First-principles data

Sb2TeSe2 (R3m), Se 3d5/2 core electrons by HSE06 => core-electron binding energy (CEBE) measured from the VB top 52.88 eV
C20H14F2O3 (P-1) by r²SCAN+rVV10 shifted to the HSE06 gap => real part of the refractive index at 589 nm with the electric field 35° off the a axis 1.70, refractive index for 589 nm light polarised at an angle of 28° to the b-axis 1.80, RI at 589 nm (30° from the c axis) 2.02
cubic Rb2TeBr6 by r²SCAN+D4 => unit cell dimension a 10.786 Å; vs observed: a = 10.713 Å (X-ray diffraction)
AlCu5O4 (R-3m) by r²SCAN => atomic volume 11 Å³ per atom
Li2Nb4O11 (C2/m) by HSE06 => calculated smallest valence-to-conduction band separation at the same k-point 4.19 eV, calculated E_g (with SOC) 4.19 eV
tetragonal HfSrO3, Li_Sr defect, at the allowed chemical potentials that minimize its formation energy by r²SCAN with HSE06 band edges (remark: The perfect crystal gains by a distortion that a defect or a carrier set off in another calculation, so it is probably unstable at 0 K, and these numbers are for the undistorted form) => energy of formation for net charge +1 with the electron chemical potential at the VBM 1.75 eV, energy of formation for net charge 0 with the electron chemical potential at the VBM 2.10 eV, energy of formation for net charge -1 with the electron chemical potential at the VBM 3.05 eV
CaLi2SiO4 (I-42m) by r²SCAN (remark: signs depend on the cell's orientation) => piezoelectric coefficient d14 -6.2 pC/N, piezoelectric coefficient d36 -25.2 pC/N
FeK3As2O6 (P-3m1) by r²SCAN+U => paramagnetic Curie–Weiss temperature -16 K
Pnma HfSi(001) on P2/c YTaO4(010) by r²SCAN+rVV10 (remark: this method failed a lab check: work of separation) => work of separation 1.22 J/m2
AuYSi (P6_3mc) by HSE06 (remark: without LO-TO splitting) => highest-frequency Γ mode without LO–TO splitting 305 1/cm
RbLiSnS2 (C2/m) by r²SCAN+rVV10 => atomic volume 27 Å³ per atom
C7H6FNO4 (C2/c) by r²SCAN+rVV10 shifted to the HSE06 gap => threshold energy for direct absorption of 1 per micrometer 4.91 eV, calculated E_onset − E_g 0.10 eV, threshold energy for direct absorption of 10 per micrometer 5.50 eV, α_direct at λ = 589 nm 0.00 per μm, theoretical maximum power conversion efficiency of a 0.5 μm thick solar cell from direct absorption 0.0 %
VPdS2 (R-3m) by r²SCAN => absorption cross section per particle volume (C_abs/V) for a small sphere immersed in water, 400 to 700 nm 21 μm²/μm³, absorption cross section per particle volume (C_abs/V) for a small sphere immersed in water, 700 to 1350 nm 7.0 μm²/μm³
Ni2LaSi2 (I4/mmm), (103) facet, outermost layer Ni, subsurface Si by r²SCAN => out-of-plane displacement of outer nickel atoms (positive away from the slab centre) -0.41 Å
CaBe2Ge2-type Pt2LaGe2, (101) facet, outermost layer 2 La, subsurface PtGe and, on the other side, outermost layer PtGe, subsurface PtGe and PtGe by r²SCAN => averaged surface energy E_surf 1.23 J/m2, mean tensile surface stress averaged over in-plane directions 1.0 N/m
Bi2Ir2NbSc (Pmn2_1), T/K = 600 by r²SCAN => lattice thermal conductivity along the a axis within a single 100 nm grain 2.9 W/(m·K), single-grain lattice thermal conductivity κ_l (b axis, 100 nm grain) 2.5 W/(m·K), intragranular κ_lat along the c axis (grain size 100 nm) 2.9 W/(m·K)
Ti2Cu3TlS5 (P-6m2), double counting: fixed, bands: pbesol, kelvin: 600 by PBEsol+DMFT at 600 K with a fixed double counting => DMFT magnetic-ion character of the band-edge states (lesser of the two edge values, 0 if there is no gap or a broad band defines it) 0.00 %
InLaBa2Se4 (P2/m) by HSE06 => high-frequency dielectric constant 6.45, refractive index (RI) 2.54, optical birefringence 0.210, normal-incidence reflectance below the band gap 0.189, electronic polarizability α_e 40.8 Å³ per formula unit
film of Au(001) on LaScO3(100) (orthorhombic perovskite type) by r²SCAN+rVV10 with HSE06 band edges => electron injection barrier 2.97 eV
anatase (TiO2), Mg_Ti-N_O by HSE06 => metastable charge-state transition level (+1/0) referenced to the VBM 2.10 eV, metastable charge-state transition level (+1/0) under the CBM 1.54 eV, metastable charge-state transition level (0/-1) referenced to the VBM 2.86 eV, metastable charge-state transition level (0/-1) under the CBM 0.78 eV, metastable charge-state transition level (-1/-2) referenced to the VBM 2.34 eV, metastable charge-state transition level (-1/-2) under the CBM 1.30 eV
MoP (P-6m2), (11-20) plane strained biaxially by +3% by PET-OMat-S (machine-learned potential) => wavenumber of the lowest-lying optical phonon at the Brillouin zone centre (negative if imaginary) 322.3 1/cm
Ba2IrN2 (I4/mmm) by r²SCAN => volume dependence of the magnetic moment, ∂ln m/∂ln V 1.70, K 62.4 GPa
La3IrNSe (P21/m) by r²SCAN+rVV10 => EFG V_zz (N) -1.01 ×10²¹ V/m², EFG asymmetry parameter η at the N site 0.40, N quadrupolar coupling magnitude 0.502 MHz, position of the highest-frequency peak in the nitrogen NQR spectrum 0.426 MHz, EFG V_zz (Se) 3.48 ×10²¹ V/m², EFG asymmetry parameter η at the Se site 0.66
C7H11N3O3 (P-1) by r²SCAN+rVV10 shifted to the HSE06 gap => refractive index in the long-wavelength limit 1.70, high-frequency dielectric constant 2.90, index of refraction at 589 nm 1.75, double refraction at long wavelengths 0.327, birefringence at 589 nm 0.387, V_d 20
Sn2Ba3P4 (P2_1/c) by r²SCAN+rVV10 => conduction-band density-of-states effective mass 0.64 m0, effective density of states at the conduction band edge at 300 K 1.3e+19 per cm³, energy separation between the two lowest conduction bands 0.07 eV, effective mass (holes) 2.0 m0, valence-band density-of-states effective mass 2.5 m0, effective density of states in the valence band at 300 K 9.8e+19 per cm³
NaZnP (P4/nmm), interstitial Zn, in the growth that favours it most by r²SCAN with HSE06 band edges (remark: further charges may be stable) => ΔH_f (E_F = E_VBM + E_g/2) 3.00 eV
InTiSrSi2 (Pnma) by r²SCAN => atomic volume 23 Å³ per atom
Ga2Co3V2 (R-3m) by r²SCAN (remark: metallic, and in good metals electrons carry most of the heat) => Pugh ratio (K/G) 2.23, longitudinal speed of sound 5.93 km s⁻¹, S-wave velocity V_S 3.14 km s⁻¹, average sound speed v_avg 3.51 km s⁻¹, characteristic Debye temperature Θ 447 K, theoretical minimum κ_L 1.2 W/(m·K)
AlGaCdTeS3 (P1) by r²SCAN+rVV10 shifted to the HSE06 gap => refractive index in the long-wavelength limit 2.40, high-frequency dielectric constant 5.77, index of refraction at 589 nm 2.54, double refraction at long wavelengths 0.053, birefringence at 589 nm 0.063, V_d 13
2H-GaAs, Va_As defect by r²SCAN with HSE06 band edges (remark: further charges may be stable) => zero-phonon line for electron capture in charge state -2 0.69 eV, Franck–Condon shift for electron capture at charge -2 0.36 eV, average phonon energy ⟨ħω⟩ for electron trapping at a defect of charge -2 16 meV, lower bound on the electron–phonon coupling strength (Huang–Rhys S) for electron capture at defect charge -2 21.7, classical barrier for nonradiative electron capture in the -2 charge state 0.08 eV, emission peak energy for radiative electron capture in charge state -2 0.33 eV
Ti2CaO5 (Cmcm) by r²SCAN => dimensionless Fröhlich coupling strength for electrons 3.08, e⁻ polaron binding energy 256 meV, electron polaron mass 3.6 m0, hole Fröhlich coupling constant 3.53, E_b (hole polaron) 301 meV, polaronic hole mass 5.9 m0
C9H12O8Zn (P-1) by r²SCAN+rVV10 => Zn 3d electron count per atom (filled states) 10, normalized first moment of the occupied Zn 3d projected density of states about the VBM -4.59 eV, H 1s electron count per atom (filled states) 0.5, normalized first moment of the occupied H 1s projected density of states about the VBM -6.35 eV, C 2p electron count per atom (filled states) 2.6, normalized first moment of the occupied C 2p projected density of states about the VBM -5.18 eV